Ag2Al2STeSe2 [C2], +1% biaxial strain in the (001) plane by PET-OMAD-S (machine-learned potential) => volume per atom 25 Å^3/atom
Br6CsMnY [P312, trigonal] by r2SCAN+U+rVV10 => volume per atom 39 Å^3/atom
MgNiCm2O6 [R-3, rhombohedral] by r2SCAN+U => volume per atom 11 Å^3/atom
InIr2Mg2Sc5 [P4/mbm, tetragonal] by r2SCAN => volume per atom 22 Å^3/atom
Ga7AlAs8 [F-43m] by r2SCAN => volume per atom 23 Å^3/atom
C10H20O7 [P-1, triclinic] by r2SCAN+rVV10 => volume per atom 7 Å^3/atom
InPtSn [F-43m, cubic] by r2SCAN => volume per atom 22 Å^3/atom
AlAsN2Zr4 [P-6m2, hexagonal] by PBEsol => volume per atom 16 Å^3/atom
C15H8BrCl2FO [Pc] by r2SCAN+rVV10 => volume per atom 12 Å^3/atom
ordered Rb2Te0.5Se0.5 [P21/m, monoclinic] by r2SCAN+rVV10 => volume per atom 41 Å^3/atom
Mg2O4Zr [P-4m2, tetragonal] by r2SCAN => volume per atom 11 Å^3/atom
Cu2Sc3Zn [P4/mmm, tetragonal], -0.5% uniaxial strain along [110] by r2SCAN => volume per atom 17 Å^3/atom
SiSe [Cmc21] by r2SCAN => volume per atom 26 Å^3/atom
AlCMnV [P-3m1, trigonal] by r2SCAN => volume per atom 12 Å^3/atom
Ca2Ga2In [C2/m, monoclinic] by r2SCAN => volume per atom 25 Å^3/atom
CuF7KZr [Cmcm, orthorhombic] by r2SCAN => volume per atom 13 Å^3/atom [measured: volume = 13.39 Å³/atom (diffraction)]
Br12Ge3InRb4 [Im-3m, cubic] by r2SCAN+rVV10 => volume per atom 33 Å^3/atom
Al4FeNi3 [P4/mmm, tetragonal], +2.4% biaxial strain in the (100) plane by r2SCAN => volume per atom 12 Å^3/atom
CuF [F-43m] by B3LYP => volume per atom 15 Å^3/atom
HfRh [Pm-3m, cubic] by optB88-vdW => volume per atom 17 Å^3/atom [measured: volume = 16.80 Å³/atom (diffraction)]
Au2In5Mg4 [P2/m, monoclinic] by r2SCAN => volume per atom 22 Å^3/atom
Rb2Ca3Br8 [C2/m] by r2SCAN+rVV10 => volume per atom 38 Å^3/atom
Co2H12Yb3 [P-3m1, trigonal] by r2SCAN => volume per atom 9 Å^3/atom
CN2Si [Pmn21, orthorhombic] by r2SCAN => volume per atom 9 Å^3/atom